Calculated properties

We ran r²SCAN with spin–orbit coupling on CoPSe [P21/c] (remark: The undoped crystal's own electrons and holes change the coefficient by 10 μV/K or more up to 10¹⁹ per cm³ at 600 K and up to 10²⁰ at 900 K, and the second set's often at heavier doping and lower temperature too. Those values hang on the gap, and on giving electrons and holes the same relaxation time. r2SCAN usually makes a gap too narrow. HSE06 gives these bands a gap of 0.92 eV) and found that its undoped conductivity over relaxation time (best conducting, 300 K) is 0.017 ×10¹⁸ per Ω m s, its undoped conductivity over relaxation time (best conducting, 600 K) is 0.70 ×10¹⁸ per Ω m s, its undoped conductivity over relaxation time (best conducting, 900 K) is 3.0 ×10¹⁸ per Ω m s, its undoped conductivity over relaxation time (second, 300 K) is 0.013 ×10¹⁸ per Ω m s, its undoped conductivity over relaxation time (second, 600 K) is 0.54 ×10¹⁸ per Ω m s and its undoped conductivity over relaxation time (second, 900 K) is 2.4 ×10¹⁸ per Ω m s. We ran r2SCAN meta-GGA on tripotassium vanadate (K3VO4) [#121] and found that its energy above hull is 71 meV/atom, its cohesive energy is 4.62 eV/atom and its density is 2.40 g/cm³. We ran HSE06 hybrid DFT on alpha-magnesium sesquicarbide (pressure: 6 GPa) and found that its mean electron effective mass is 0.43 m_e. We ran r2SCAN meta-GGA on praseodymium metaphosphate (PrP3O9) [#20] (remark: 4f levels left out) and found that its energy above hull is 0.0 meV/atom and its density is 3.52 g/cm³. We ran r2SCAN meta-GGA on Bi2ErO4Br [#123] and found that its electron mass (in the ab plane) is 0.22 m_e and its electron mass (along c) is 0.46 m_e. When the F(O) defect in TiAl4O8 [#12] (4i site at (0.17, 0, 0.23), under the growth conditions most favorable for the defect) is calculated with r²SCAN with HSE06 band edges (remark: further charges may be stable; Its formation energy is below zero at every Fermi level, so either the crystal takes up this defect in bulk, or a competing phase that would limit it isn't listed), the formation energy with Fermi level in mid gap is -1.61 eV. When Ag2ZnSnS4 [C2] is calculated with DFT (PBEsol), the energy relative to the I-42m order is -18.28 meV/atom. We ran r2SCAN meta-GGA on Bi3O4F [C2] and found that its nearest neighbours (Bi–O) is 2.08 Å and its nearest neighbours (Bi–F) is 2.51 Å. When the Nd(Na) defect in Al6NaRb2F21 [#5] is calculated with r²SCAN with HSE06 band edges (remark: further charges may be stable; By its imaginary polar vibration the perfect crystal would distort at 0 K, and these numbers are for the undistorted form; 4f levels left out), the transition level above valence band (+2/+1) is 7.80 eV and the transition level below conduction band (+2/+1) is 1.76 eV. We ran r2SCAN meta-GGA on Ni3GeAs [#59] and found that its states at the Fermi level is 0.51 per eV per atom. When ScCsP2Se2S5 [#5] is calculated with r²SCAN+rVV10, the electron mass (normal to the bc plane) is 0.42 m_e, the electron mass (along b) is 0.57 m_e and the electron mass (along c) is 5.2 m_e. We ran r²SCAN shifted to the HSE06 gap on lanthanum pentaphosphate (LaP5O14) [#14] and found that its refractive index at 589 nm (at 36° from c) is 1.60, its refractive index at 589 nm (at 36° from a) is 1.60 and its refractive index at 589 nm (along b) is 1.62. When CoTlNaCl4 [#11] is calculated with r²SCAN+U+rVV10, the mean electron effective mass is 23.00 m_e. We ran DFT (PBEsol) on GaCoCu2Se4 [#121] and found that its density is 5.798 g/cm³, its mean distance to the nearest neighbour is 2.340 Å, its lattice constant a is 5.467 Å, its lattice constant c is 10.95 Å and its mean distance from the Co site to its 4 nearest neighbours is 2.311 Å. When InYN2 [#62] is calculated with HSE06 hybrid DFT, the calculated least direct gap is 1.89 eV, the density is 6.10 g/cm³ and the energy above competing phases is 144 meV/atom. When AlCdF5 [#71] is calculated with r2SCAN meta-GGA (remark: doubtful), the hole mass (harmonic mean over directions) is 4.200 m_e. When ordered NaMg0.5Cd0.5As [#115] is calculated with r2SCAN meta-GGA, the volume is 23.0 Å³/atom. When NpI4O12 [#86] is calculated with r²SCAN+rVV10, the effective density of valence states at 300 K is 2e+21 per cm³, the distance to the next valence band of its spin is 0.00 eV and the distance to the valence top of the other spin is 1.26 eV. When a MoLi2N2(0001) slab [#194] is calculated with r2SCAN meta-GGA, the surface ionization energy is 2.44 eV. When C13H17BrO5S [P21] is calculated with r²SCAN+rVV10, the electron mass (along b) is 3.4 m_e and the electron mass (at 19° from c) is 33 m_e. When Ta5Ru4Rh [P4/mmm] is calculated with r2SCAN meta-GGA, the interband ε2 (3 eV) is 25 and the interband ε2 (5 eV) is 15. We ran r2SCAN meta-GGA on Pd2V [#71] and found that its nearest neighbours (Pd–Pd) is 2.71 Å and its nearest neighbours (V–Pd) is 2.71 Å. We ran r²SCAN shifted to the HSE06 gap on BiAlNi2Hf2 [#122] and found that its refractive index at long wavelengths is 4.55, its electronic permittivity is 20.7, its refractive index at 589 nm is 4.56, its birefringence at long wavelengths is 0.038, its birefringence at 589 nm is 0.218 and its onset of direct absorption at 1 per μm is 0.88 eV. We ran r2SCAN meta-GGA on Ca2Ni3PtSi4 [P-4m2] and found that its interband ε2 (0.5 eV) is 88, its interband ε2 (0.75 eV) is 60, its interband ε2 (1 eV) is 38, its interband ε2 (1.25 eV) is 22, its interband ε2 (1.5 eV) is 15 and its interband ε2 (2 eV) is 12. When the Zr(Sc) defect in scandium selenite (Sc2(SeO3)3) [#176] is calculated with HSE06 hybrid DFT, the transition level above valence band (+1/-1) is 4.10 eV and the transition level below conduction band (+1/-1) is 1.61 eV. We ran r²SCAN with HSE06 band edges on ZnO(000-1) contacted by TiGe2 (remark: this method failed its lab check) and found that its electron barrier is 0.27 eV and its hole barrier is 2.23 eV. We ran r2SCAN meta-GGA on Cu3BaNa4F12 [#204] and found that its net magnetic moment is 0.15 μB/atom. We ran r2SCAN meta-GGA on ordered Cs0.5Rb0.5C [#62] and found that its formation energy is 0.17 eV/atom. When SnHgCu2STe3 [#8] is calculated with r2SCAN meta-GGA (remark: without LO-TO splitting), the highest zone-center phonon frequency is 289 cm-1. As measured, SrTiO3 (I4/mcm) has a band gap of 3.2 eV (single crystal, 4.2 K, spectroscopic ellipsometry). When tetragonal SrTiO3 [I4/mcm] is calculated with r2SCAN meta-GGA, the calculated band gap is 2.31 eV. We ran HSE06+BSE on Ba3InO4F [I4/mcm] and found that its refractive index at 589 nm with excitons is 2.049. We ran r2SCAN meta-GGA on PtIrHfMg [#119] and found that its colour CIELAB (L*) is 79, its colour CIELAB (a*) is 6, its colour CIELAB (b*) is 14 and its colour CIELAB (C*) is 15.